Simulation summary

r²SCAN gives Cu₅Pd₆P (space group Immm, #71) an intraband plasma frequency of 4.64 eV, a √⟨v_F²⟩ of 6.31 ×10⁵ m/s, a bulk resistivity × electron mean free path of 15.0 ×10⁻¹⁶ Ω m², a minimum plasma frequency of 4.20 eV, a max. plasma freq. of 5.15 eV and a ρ_0λ along the best axis of 12.2 ×10⁻¹⁶ Ω m².

HSE06+D3 predicts that AlCl3 (space group R-3) (at 1.5 GPa) has a volume of 21 Å^3/atom. As measured, AlCl3 (C2/m) at ambient pressure has a volume of 22.09 Å³/atom (diffraction).

r²SCAN gives the (001) surface of AgCuInF6 (space group C2/c) (ending in half a plane of Ag over F) a scalar surface stress ½ Tr f (positive if tensile) of -0.3 N/m.

MACE-MPA-0 (machine-learned potential) gives AlGaSc₂N₄ (space group C2/m, #12) a Voigt–Reuss–Hill shear modulus of 117.9 GPa, a polycrystalline Young's modulus (Hill) of 298.6 GPa, a polycrystalline Poisson's ratio ν (Hill average) of 0.266, a longitudinal acoustic velocity (polycrystalline average) of 8.681 km/s, a transverse wave speed c_T in a polycrystalline solid of 4.901 km/s and an elastic Debye temperature θ_D of 747.0 K.

HSE gives Ba_Sc in Sc₂BaTe₄ (space group Pnma, #62) (4c site (0.06, 0.25, 0.39)) a (0/-1) acceptor level above the valence band of 0.02 eV and a (0/-1) acceptor level below the conduction band of 1.02 eV.

r²SCAN predicts that ZnPt₅P (space group P4/mmm, #123) has an average QTAIM charge of Pt of -0.23 e, an average QTAIM charge of Zn of 0.84 e and an average QTAIM charge of P of 0.33 e.

r2SCAN+rVV10 gives thorium nitride bromide (space group P4/nmm, #129) a vibrational free energy at 50 K of 43 meV atom⁻¹, a vibrational free energy at 100 K of 39 meV atom⁻¹, a vibrational free energy at 200 K of 21 meV atom⁻¹, a vibrational free energy at 298 K of -7 meV atom⁻¹, a vibrational free energy at 600 K of -132 meV atom⁻¹ and a vibrational free energy at 1000 K of -356 meV atom⁻¹.

r2SCAN+SOC gives hole transport in InBaAsO (space group Pmc2₁, #26) (remark: The undoped crystal's own electrons and holes change the coefficient by 10 μV/K or more up to 10¹⁸ per cm³ at 600 K and up to 10¹⁹ at 900 K, and the second set's often at heavier doping and lower temperature too. Those values hang on the gap, and on giving electrons and holes the same relaxation time. r2SCAN usually makes a gap too narrow. HSE06 gives these bands a gap of 1.08 eV) a thermopower at room temperature for a doping level of 1e+18 cm⁻³ of 509 μV K⁻¹, a thermopower at room temperature for a doping level of 1e+19 cm⁻³ of 314 μV K⁻¹, a thermopower at room temperature for a doping level of 1e+20 cm⁻³ of 141 μV K⁻¹ and a thermopower at room temperature for a doping level of 1e+21 cm⁻³ of 30 μV K⁻¹.

r²SCAN predicts that Sn₂Cd₂AsP₃ (space group C2, #5) has a G-modulus of 30 GPa and a tensile modulus of 78 GPa.

r²SCAN gives the (010) surface of LuIn2 (space group Cmmm) (remark: on (010), with the saddle 0.23 eV below the gas) a r2SCAN H₂O(g) dissociative chemisorption barrier of 0.00 eV.

r²SCAN gives Pd₈NiBi₄Te₆ (space group P3m1, #156) a magnetic moment of 0.0 Bohr magnetons per atom.

r2SCAN+U predicts that Fe₃TiP₆O₂₄ (space group R3, #146) has an intraband plasma frequency of 0.32 eV, a √⟨v_F²⟩ of 0.54 ×10⁵ m/s, a bulk resistivity × electron mean free path of 283 ×10⁻¹⁶ Ω m², a minimum plasma frequency of 0.22 eV, a max. plasma freq. of 0.36 eV and a ρ_0λ along the best axis of 232 ×10⁻¹⁶ Ω m².

r2SCAN with HSE06 band edges predicts that F on S's site in Ag2MgSnS4 (space group P-42m) (in the growth that favours it most) (remark: further charges may be stable) has a formation energy for E_F in the middle of the band gap of 1.61 eV.

r2SCAN+U+rVV10 predicts that Cs4Mn3Cl10 (space group I4/mmm) has a specific isochoric heat capacity c_v at T = 298 K of 0.389 J g⁻¹ K⁻¹.

r²SCAN predicts that the (001) surface of Sr4Ti5Si4O22 (space group C2/m) (ending in 2 O over Sr2Si, from the bulk band edges) has a surface electron affinity (EA) of 3.8 eV.

r²SCAN predicts that ScInSeS (space group R3m) has a B/G of 1.57, a longitudinal sound velocity of 3.55 km/s, a transverse sound velocity of 2.08 km/s, a mean acoustic wave velocity of 2.31 km/s, a characteristic Debye temperature Θ of 237 K and a minimum phonon thermal conductivity of 0.51 W/(m·K).